Computed values

## TiRh5Ga2 [I4/mmm]
DFT-r2SCAN results
ρλ figure of merit along the worst transport axis: 26.3 ×10⁻¹⁶ Ω m²

## scheelite-type RbO$_{4}$I(001) slab, 6.5 Å film
MVS results
calculated minimum vertical band gap: 4.126 eV

## cubic HfFe$_{2}$ [Fd-3m, cubic]
PBEsol+DMFT results
largest persistent d-electron local moment in the paramagnet: 0.739 μB
largest equal-time local magnetic moment of any d shell: 1.934 μB
quasiparticle mass enhancement: 1.894

## orthorhombic Ba$_{2}$Tb$_{2}$Mn$_{4}$O$_{11}$ [Ibam, orthorhombic]
r²SCAN+U results
average volume per atom: 12.4 A^3/atom

## rhombohedral CuMnF$_{6}$ [R-3, rhombohedral]
r²SCAN+U results
11 component of the elastic stiffness tensor in Voigt notation: 65.5 GPa
12 component of the elastic stiffness tensor in Voigt notation: 5.6 GPa
13 component of the elastic stiffness tensor in Voigt notation: 36.8 GPa
33 component of the elastic stiffness tensor in Voigt notation: 115 GPa
44 component of the elastic stiffness tensor in Voigt notation: 37.0 GPa
14 component of the elastic stiffness tensor in Voigt notation: -10.8 GPa

## CoCr$_{2}$O$_{4}$ spinel
r²SCAN+U results
average volume per atom: 10.4 A^3/atom
experiment: volume = 10.34 Å³/atom (diffraction)

## TaNiP [P21/m]
DFT-r2SCAN results
density of states at the Fermi level: 0.50 per eV per atom

## orthorhombic Li$_{2}$Ca$_{9}$Ni$_{2}$Pd$_{5}$N$_{4}$ [Pmm2, orthorhombic], double counting: fixed, bands: pbesol, kelvin: 600
PBEsol+DMFT at 600 K with a fixed double counting, paramagnetic results
DMFT gap in the paramagnetic phase: 0.0 eV
m*/m$_{band}$ (DMFT): 2.01
DMFT Sommerfeld coefficient C$_{el}$/T per formula unit: 64.1 mJ/(mol K²)
maximum persistent local moment μ$_{loc}$ (one Cartesian component, paramagnetic DMFT): 0.46 μB
largest equal-time local moment along one axis in DMFT: 1.08 μB